Calculated properties

CuNiGe3O8 in Cm, -2.25% (100) biaxial strain | HISS | magnetic moment 0.2 μB/atom
Zr2CoZn3 in R-3m | r²SCAN | magnetic moment 0.0 μB/atom
Sc3InB4Sb2 in P-3m1 | r²SCAN | magnetic moment 0.0 μB/atom
nickel(II) titanate (NiTiO3) in P1 | r2SCAN+U | magnetic moment 0.3 μB/atom; vs expt.: NiTiO3 (R-3): saturation moment per atom 0.446 μB (in a saturating field, 1.5 K, pulsed-field magnetisation)
GeSb2S7 in P-421m | r2SCAN+rVV10 | magnetic moment 0.0 μB/atom
LiMn2(PO4)3 in P-1 | r2SCAN+U | magnetic moment 0.0 μB/atom
ThCr2Si2-type PuCo2Si2 | r²SCAN | magnetic moment 0.0 μB/atom
HfZrV2Se8 in P2/m | v2-sregTM | magnetic moment 0.2 μB/atom
CuCoMnO4 in C2221 | r2SCAN+U | magnetic moment 0.0 μB/atom
Cd2Re2O7 in Fd-3m | r²SCAN | magnetic moment 0.0 μB/atom
K3Ti2Br9 in P21 | r2SCAN+U+rVV10 | magnetic moment 0.0 μB/atom
Tl2NiPu3O12 in P-1 | r2SCAN+U | magnetic moment 0.3 μB/atom
ScMnAl in Imma | r²SCAN | magnetic moment 0.0 μB/atom
CaLaPrZn in I4/mmm | BEEF-vdW | magnetic moment 0.8 μB/atom
La8MgCo6 in R-3 | r²SCAN | magnetic moment 0.1 μB/atom
PdHf3O8 in P2 | r²SCAN | magnetic moment 0.0 μB/atom
LiCu3Si in R3m | r²SCAN | magnetic moment 0.0 μB/atom
Ru2IrO5 in Pmn21 | r²SCAN (remark: the magnetic order is undecided) | magnetic moment 0.1 μB/atom
HfSi5N8 in C2/m | r²SCAN | magnetic moment 0.0 μB/atom
BeGeN2 in Pna21 | r2SCAN+rVV10 | magnetic moment 0.0 μB/atom
C8H20Cu4N2O18P4 in P-1 | r2SCAN+rVV10 | magnetic moment 0.0 μB/atom
Yb2SnNbO6 in C2/m | r²SCAN | magnetic moment 0.1 μB/atom
Tl2LaBr5 in Pnma | r2SCAN+rVV10 | magnetic moment 0.0 μB/atom
C6H23N3NiO7Te in P-1 | r2SCAN+rVV10 | magnetic moment 0.0 μB/atom
PbVO3 in P21/m, moments aligned ferromagnetically | WC | magnetic moment 0.2 μB/atom
NbSn2Bi in Fmmm | r2SCAN+rVV10 | magnetic moment 0.0 μB/atom
LaFeF6 in R-3 | r2SCAN+U | magnetic moment 0.0 μB/atom
K2ReF7 in C2/c | r²SCAN | magnetic moment 0.0 μB/atom
SmCo3B in Pm-3m, on the lattice of SmRh3B | GGA-PBEsol | magnetic moment 1.3 μB/atom
Na4Pu3MoN8 in Cm | r²SCAN | magnetic moment 0.6 μB/atom
AgPb(SeO3)2 in C2/c | r²SCAN | magnetic moment 0.0 μB/atom
Cu2Ni2O5 in P2/c | r2SCAN+U | magnetic moment 0.0 μB/atom